Simulation summary

Zn7PdSb16F64 (C2/m, No. 12) / rev-vdW-DF2 / atomic volume: 14.9 Å³ per atom
GeSeO (P31, No. 144) / DFT-r2SCAN / atomic volume: 21.1 Å³ per atom
TaCl5 (C2/m, No. 12) / rev-vdW-DF2 / atomic volume: 26.4 Å³ per atom; vs lab value: volume 26.38 Å³/atom (193 K, diffraction)
FeCoO4 (Imm2, No. 44) / DFT-r2SCAN (remark: doubtful) / atomic volume: 8.6 Å³ per atom
Zr4N (Cmce, No. 64) / DFT-r2SCAN / atomic volume: 19.5 Å³ per atom
cubic Rb2TeI6 / RPBE / atomic volume: 54.4 Å³ per atom
half-Heusler ZrIrAs (F-43m, No. 216) / BEEF-vdW / atomic volume: 19.6 Å³ per atom
VPd2 (Cmcm, No. 63) / DFT-r2SCAN / atomic volume: 14.4 Å³ per atom; vs lab value: VPd2 (Immm): volume 14.18 Å³/atom (diffraction)